When Ir2Co5 in R-3m ((0001) in-plane biaxial strain of +2.25%) is calculated with EV93, the calculated electronic band gap is 0.00 eV.

We ran r²SCAN on Y3ONS2 in C2/m and found that its shear modulus μ is 52.1 GPa, its Young's modulus is 131 GPa, its Poisson's ratio is 0.26, its mass per unit volume is 4.41 g/cm³, its bulk modulus B is 88.0 GPa and its A_U is 0.36.

Measurements on NdVO4 (I41/amd) find a volume of 14.39 Å³/atom (diffraction). When tetragonal NdVO4 is calculated with rev-vdW-DF2, the volume is 14.6 Å3/atom.

We ran r²SCAN on Ca2Nb2O7 in Cmc2_1 (remark: without LO-TO splitting) and found that its top zone-centre optical mode is 887 1/cm.